DFT results

According to r2SCAN meta-GGA, CuAg₂Zn₄ (C2/m) has a hyperbolic bandwidth of 0.00 eV and an avg. Im ε_inter for λ from 800 to 2500 nm of 51.

According to r2SCAN meta-GGA, YRuB₂ (Pnma) has a 11 component of the elastic stiffness tensor in Voigt notation of 328 GPa, a 12 component of the elastic stiffness tensor in Voigt notation of 81.9 GPa, a 13 component of the elastic stiffness tensor in Voigt notation of 124 GPa, a 22 component of the elastic stiffness tensor in Voigt notation of 382 GPa, a 23 component of the elastic stiffness tensor in Voigt notation of 137 GPa and a 33 component of the elastic stiffness tensor in Voigt notation of 330 GPa.

At the r2SCAN meta-GGA level, YRh₆Ga₅ (Cmmm) shows an EFG Vzz (Y) of 1.25 ×10²¹ V/m² and an Y-site field-gradient asymmetry parameter of 0.48.

According to r2SCAN+rVV10, the Au₂Bi₃(20-21) surface (P6₃/mmc) has an electron work function of 4.1 eV.

Measurements on Li2B2Se5 (C2/c) find a volume of 18.25 Å³/atom (diffraction). According to r2SCAN meta-GGA, Li₂B₂Se₅ (C2/c) has a mean atomic volume of 19 A^3/atom.

According to HSE06 hybrid DFT, the NiGaCr₄Se₈(111) surface (F-43m) (half a plane of Cr termination above Ga, from the bulk band edges) has a surface EA of 4.4 eV.

According to r2SCAN meta-GGA, ordered In₀.₅Al₀.₅N (Pmc2₁) (remark: signs depend on the cell's orientation) has a r13 Pockels coefficient of 1.44 pm/V, a r33 Pockels coefficient of -1.18 pm/V, a r51 Pockels coefficient of 0.94 pm/V, a r23 Pockels coefficient of 0.43 pm/V and a r42 Pockels coefficient of 0.23 pm/V.

According to r2SCAN meta-GGA, Ca₂Ta₂O₆F (Fd-3m) has a Ta quadrupolar coupling constant CQ (absolute value) of 1407 MHz, a max. NQR freq. (Ta) of 302 MHz, an EFG Vzz (O) of -0.72 ×10²¹ V/m², an O-site field-gradient asymmetry parameter of 0.81, an O quadrupolar coupling constant CQ (absolute value) of 0.446 MHz and a max. NQR freq. (O) of 0.122 MHz.

At the r2SCAN+SOC level, NaH₂ICl₈ (C2/m) shows a valence-band spin splitting of 0.00 meV, a valence-band linear Rashba/Dresselhaus spin-splitting coefficient of 0.00 eV Å, a spin-orbit-induced spin splitting in the conduction band of 0.00 meV and a conduction-band spin-splitting coefficient α of 0.00 eV Å.

At the a dielectric-dependent hybrid+SOC level, the interface of KTa₀.₅Nb₀.₅O₃ with BiAl₀.₅Y₀.₅O₃, coherently strained to (001)-oriented SrTiO₃ (remark: this method failed a lab check: barrier for electrons) shows a ΔEc (BiAl₀.₅Y₀.₅O₃ relative to KTa₀.₅Nb₀.₅O₃) of 0.334 eV.

According to r2SCAN meta-GGA, Au₅In₂Sb₂ (P-1) has a volume-specific absorption cross-section σ_abs/V of a small sphere in H₂O (400–700 nm) of 9.4 μm²/μm³ and a volume-specific absorption cross-section σ_abs/V of a small sphere in H₂O (700–1350 nm) of 1.9 μm²/μm³.

At the r2SCAN meta-GGA level, Sc₆PN₂S₃ (C2/m) shows a DOS at EF of 0.28 per eV per atom.

At the r2SCAN meta-GGA level, IrO2 on Si(110) shows a specific interface energy γi of -6.11 J/m2.

According to r2SCAN meta-GGA, Cs₂TlScF₆ (Fm-3m) has a conduction-band effective mass of 1.10 m₀.

According to r2SCAN meta-GGA, Y3InN4 (P63/mmc) has a net spin moment of 0.0 Bohr magnetons per atom.

At the r2SCAN meta-GGA level, MnPdSi (Pnma) shows a shear modulus of 57 GPa.

At the r2SCAN+U level, MnOF (C2/m) (at 300 K) shows a lattice thermal conductivity along the a axis within a single 100 nm grain of 4.1 W/(m·K), a lattice thermal conductivity along the b axis within a single 100 nm grain of 13 W/(m·K) and a κL ∥ c (within one 100 nm grain) of 16 W/(m·K).

According to the study of doping limits (r2SCAN+rVV10, against HSE06's band edges), ordered W₀.₅Mo₀.₅S₂ (P-6m2) has a p-type doping limit relative to the valence band maximum of -1.69 eV and an E_CBM − E_pin for n-type doping of -1.16 eV.

At the r2SCAN meta-GGA level, La₂ZnPtO₆ (R-3) shows an average frequency weighted by the La partial VDOS of 123 cm⁻¹, an average frequency weighted by the Zn partial VDOS of 191 cm⁻¹, an average frequency weighted by the Pt partial VDOS of 195 cm⁻¹ and an average frequency weighted by the O partial VDOS of 390 cm⁻¹.

According to r2SCAN+SOC, p-type carriers in rutile platinum dioxide (P4₂/mnm) (remark: The undoped crystal's own electrons and holes change the coefficient by 10 μV/K or more up to 10²¹ per cm³ at 300 K, up to 10²¹ at 600 K and up to 10²¹ at 900 K, and the second set's often at heavier doping and lower temperature too. Those values, of which some even have their sign reversed, hang on the overlap, and on giving electrons and holes the same relaxation time. r2SCAN can close a real gap. HSE06 gives these bands a gap of 0.74 eV) has a Seebeck coefficient α for a doping density of 1e+18/cm³ at 900 K of -56 μV/K, a Seebeck coefficient α for a doping density of 1e+19/cm³ at 900 K of -56 μV/K, a Seebeck coefficient α for a doping density of 1e+20/cm³ at 900 K of -53 μV/K and a Seebeck coefficient α for a doping density of 1e+21/cm³ at 900 K of -24 μV/K.

According to GGA-PBEsol, LiFeZrSnO6 (R3) (remark: not the ground state) has a polycrystalline shear wave velocity of 3.265 km s⁻¹ and a Debye temperature derived from elastic moduli of 485.6 K.

According to r2SCAN+U, MgCrV(PO₄)₂(OH)₂ (P-1) has an E_f of -2.4 eV atom⁻¹.

At the HSE06 hybrid DFT level, holmium pentaphosphide (HoP₅) (P2₁/m) (remark: 4f levels left out) shows a calculated VBM–CBM gap of 0.7 eV.

According to r2SCAN+rVV10 shifted to the HSE06 gap, C₅H₇BClNO₂ (Pc) has an E_onset (direct absorption, α = 1/μm) of 4.55 eV, a calculated absorption onset relative to the band gap of 0.01 eV, an E_onset (direct absorption, α = 10/μm) of 4.61 eV, a linear absorption coefficient (direct transitions, 589 nm) of 0.00 per μm and an ideal solar cell efficiency for a 0.5 μm thick absorber with direct absorption only of 0.0 %.

At the r2SCAN meta-GGA level, MnCo₃Ga₂ (P-3m1) (uniaxial strain ∥ [1-100]: +2.4%) shows a net spin moment of 0.8 Bohr magnetons per atom.

According to r2SCAN+U, Ca₄FeO₅ (C2/m) has a mean on-site force constant Φii of Ca of 162 N/m, a mean on-site force constant Φii of Fe of 102 N/m and a mean on-site force constant Φii of O of 127 N/m.

According to r2SCAN+rVV10, Ba₈AsP₃Cl₄ (R-3m) has a calculated VBM–CBM gap of 1.3 eV.

According to r2SCAN+U, SrFeTeO₆ (C2) (evaluated at temperature T = 300 K) has a percentage ratio of third-order to harmonic forces under classical thermal sampling of 15, a four-phonon share of heat-carrying phonon scattering in per cent of 5 and a coherences' conductivity κC as a percentage of total lattice thermal conductivity of 3.

At the r2SCAN meta-GGA level, La₆MgIn (P4/mmm) shows a mean atomic volume of 33 A^3/atom.

At the r2SCAN+U+rVV10 level, LiV5Cl12 (C2/m) shows a calculated VBM–CBM gap of 0.0 eV.

According to r2SCAN meta-GGA, SZO (SrZrO₃) (C222₁) has a net spin moment of 0.0 Bohr magnetons per atom.

According to r2SCAN meta-GGA, Ti₃MnRh₂Ga₃ (P-62m) has an unscreened free-carrier plasma energy ħω_p of 2.64 eV, a minimum unscreened ħω_p over polarizations of 2.34 eV, a first (lowest) plasmon energy of 14.42 eV, a solar absorptance at zero transmittance of 48 %, a visible transmittance T_vis at a film thickness of 10 nm of 14 % and a hyperbolic bandwidth of 0.00 eV.